Formula, Space group, lab value, Functional, Remark, Formation energy [eV/atom]
Cd7Se2Te5, C2/m, -, vdW-DF3-opt1, doubtful: it includes the strain energy of another functional's geometry, -0.34
Co5Zn4, I4/mmm, -, r2SCAN, -, 0.05
Ru6Ga5Al, Cmmm, -, r2SCAN, -, -0.39
Nb2Co, I4/mcm, -, PET-OMat-S (machine-learned potential), -, -0.15
Sr3CaMn2O8, P4mm, -, r²SCAN+U, -, -2.74
Sr7H12Br2, P-6, -, r2SCAN, -, -0.94
NaMgCuH4, P21/m, -, r2SCAN, -, -0.20
MgLaPt, P4/nmm, -, MACE-MPA-0 (machine-learned potential), -, -0.88
Mg5Ga2O8, Immm, -, HSE06, -, -2.47
Bi2O2Se, I4/mmm, "formation enthalpy = -438 kJ/mol, or -0.907 eV per atom (at 298 K, from decomposition pressures)", RPBE, -, -0.81
Li2Ti2CoIrSi2, I-42d, -, r2SCAN, -, -0.75
Sc2MnGa, P4/mmm, -, MS-B86bl, -, -0.34